Computed values

Formula	Space group	System	lab value	Theory	Remark	Result
Ca2TiGeO6	P21/c	-	-	DFT (r2SCAN)	without LO-TO splitting	highest Γ-point phonon frequency 829 cm^-1
monoclinic CoLaO4Sr	#4	-	-	r2SCAN+U	-	theoretical density 6.18 g cm⁻³
monoclinic Cl4FeLi	#14	-	-	r2SCAN+U+rVV10	-	theoretical density 2.78 g cm⁻³; energy above the lowest-energy combination of other phases 36 meV atom⁻¹
monoclinic C3In2N6	#12	-	-	hybrid DFT (HSE06)	-	formation energy 0.09 eV atom⁻¹
rock-salt ScS	Fm-3m	+3% biaxial strain in the (111) plane	-	PET-MAD-S 1.6 (machine-learned potential)	-	lowest zone-center optical phonon frequency (negative if imaginary) 297.5 cm^-1
tetragonal BrCsF	#139	-	-	r2SCAN+rVV10	-	B0 23 GPa
rhombohedral molybdenum triiodide (MoI3)	#148	-	-	r2SCAN+rVV10	-	theoretical density 5.55 g cm⁻³; energy above the lowest-energy combination of other phases 7 meV atom⁻¹; cohesive energy Ec 2.96 eV atom⁻¹
(010) orthorhombic BSeTa3 surface	#63	-	-	r2SCAN+rVV10	-	work function 3.68 eV
RbNaZn2P2	Pmma	-	-	rev-vdW-DF2	-	mean atomic volume 23.6 Å³/atom
rhombohedral BiSbTe3	#160	free-standing 2D crystal, 3-layer	-	MACE-MPA-0+D3(BJ) (machine-learned potential)	-	cleavage energy 0.50 J m-2
cubic chromium metal (Cr)	#229	-	volume 11.99 Å³/atom (diffraction)	DFT (PBEsol)	-	mean atomic volume 11.1 Å³/atom
tetragonal Ag2GaMnTe4	#82	double counting: fixed, kelvin: 600	-	PBEsol+DMFT at 600 K with a fixed double counting	-	smaller of the magnetic-ion shares of the valence and conduction band edge states in DMFT, taken as 0 when no gap exists or a wide band sets it 0.0 %
half-Heusler FeSbTa	-	-	-	DFT (r2SCAN)	-	electron band mass 0.38 m0
cubic CCr3Ga	#221	ISPIN = 1	-	DFT (r2SCAN)	-	modulus of elasticity in shear 113 GPa; E 293 GPa
tetragonal O8TiZr3	#121	biaxial ε∥ = +1.5%, (001) plane	-	DFT (r2SCAN)	doubtful	direction-averaged hole mass mh (harmonic mean) 1.749 m0
wurtzite boron phosphide	-	at p = 8 GPa	BP (zincblende, F-43m) at ambient pressure: electron mass 0.67 m_e (300 K)	PBE+D3	-	electron band mass 0.34 m0